We ran DFT-HSE06 on C11H19N4O4P in P-1 and found that its calculated minimum vertical gap between the valence and conduction bands is 5.28 eV and its calculated Eg (with SOC) is 5.26 eV.
When Au4Ag in C2/m is calculated with DFT-r2SCAN, the reflectance at a wavelength of 450 nm is 42 %, the reflectance at a wavelength of 550 nm is 66 %, the reflectance at a wavelength of 633 nm is 93 % and the reflectance at a wavelength of 650 nm is 93 %.
When RbPtO6I in P312 (on the lattice of KPtO6I) is calculated with DFT-r2SCAN, the static dielectric constant κ is 7.
We ran DFT-r2SCAN on HfEr2Na2S6 in C2/m and found that its effective hole mass parallel to b is 0.51 m_0, its m*h,a is 0.61 m_0 and its effective mass of holes along c* is 8.3 m_0.
When the (100) surface of B2 ScRu in Pm-3m (ending in Sc over Ru) is calculated with DFT-r2SCAN, the work function φ is 3.0 eV.
When FeAgO4 in P-1 is calculated with r2SCAN+U, the calculated density is 5.32 g/cm^3.
When Sc replacing Al or Ga at the interface of Al0.25Ga0.75As grown on GaAs(001) (1.56×10¹⁴ per cm²) is calculated with DFT-r2SCAN, the relative energy (Ga site in bulk-like Al0.25Ga0.75As vs. main interface site) is -0.01 eV and the relative energy (Al site in bulk-like Al0.25Ga0.75As vs. main interface site) is 0.07 eV.
We ran DFT-r2SCAN on Y2Ga5 in C2/m and found that its plasma frequency is 3.36 eV, its root-mean-square Fermi velocity is 6.01 ×10⁵ m/s, its figure of merit ρ0λ is 27.3 ×10⁻¹⁶ Ω m², its smallest intraband plasma frequency is 3.01 eV, its ωp,max is 3.58 eV and its ρ × λ (best axis) is 25.0 ×10⁻¹⁶ Ω m².
When Al3InSb4 in P-43m is calculated with r2SCAN + spin-orbit coupling (remark: The undoped crystal's own electrons and holes change the coefficient by 10 μV/K or more up to 10¹⁸ per cm³ at 900 K, and the second set's often at heavier doping and lower temperature too. Those values hang on the gap, and on giving electrons and holes the same relaxation time. r2SCAN usually makes a gap too narrow. HSE06 gives these bands a gap of 1.27 eV), the intrinsic Seebeck coefficient at 600 K with DOS scattering is -420 μV/K and the intrinsic Seebeck coefficient at 900 K with DOS scattering is -212 μV/K.
When Li2Si in R-3m is calculated with DFT-r2SCAN, the average Bader charge of Li is 0.85 e and the average Bader charge of Si is -1.71 e.
When Sn2V in I4/mcm is calculated with SevenNet-l3i5 (machine-learned potential), the atomic volume is 21 A^3/atom. Measurements on Sn2V (Fddd) find a volume of 20.24 Å³/atom (diffraction).
When HfTiVN3 in P3m1 (+1.6% biaxial strain in the (0001) plane) is calculated with DFT-PBEsol, the lowest zone-centre optic mode frequency (negative when imaginary) is 136.9 cm⁻¹.